Compound; Space group; Case; Functional; Remark; Result; experimental value
hexagonal GaTe; P63/mmc; -; MS2; -; calculated band gap 0.49 eV; GaTe (P63/mmc): smallest direct gap = 1.45 eV (film, optical transmission)
BiHfIrO6; P-31c; -; r2SCAN; -; "principal component of the electric field gradient at the oxygen site 8.21 ×10²¹ V/m²; electric field gradient asymmetry η at the oxygen nucleus 0.36; O quadrupolar coupling constant CQ (absolute value) 5.08 MHz; max. NQR freq. (O) 1.49 MHz"; -
TaMnPt2; I4/mmm; (100) surface, 3.9 Å film; PBEsol+SOC; doubtful; mean density of states in a window of roughly ±0.2 eV centred on EF 0.983 states/eV per atom; -
NaCu2AsSe4; I-42m; (101)-oriented surface; r2SCAN; -; surface formation energy 0.22 J/m^2; -
NaBiTeSe; R3m; pair: Bi Na; PET-MAD, in a cluster expansion on structures that the potential relaxed and DFT didn't; -; "order–disorder temperature TOD from a cluster expansion (CE) of ML-potential energies 950 K; temperature at which the structure becomes fully disordered in a cluster expansion trained on machine-learning potential energies 970 K; anti-site defect concentration at T = 1000 K (MLIP-trained CE) 50 %; ordering energy ΔE_ord (CE trained on ML potential energies) 30 meV per atom"; -
CsKPtH2; R3m; -; r2SCAN+rVV10; -; "electron density-of-states effective mass 2.5 m_e; CB effective density of states at room temperature 9.7e+19 per cm³; splitting between the lowest and second-lowest conduction bands 1.72 eV; effective mass (holes) 48 m_e; splitting of the top two valence bands 0.00 eV"; -
titanium cobalt silicide (Ti2Co3Si2); R3m; -; r2SCAN; -; "bare conduction-electron plasma energy Ep 1.59 eV; lowest volume plasmon energy Ep 18.59 eV; solar absorptance of an opaque sample 51 %; T_vis of a 10 nm film 18 %; spectral width of the indefinite-permittivity range 0.00 eV; absorptive part ε2 of the interband dielectric function averaged from 800 to 2500 nm 11"; -
tantalum titanium silicide (TaTi3Si8); C222; -; SCAN; -; calculated band gap 0.00 eV; -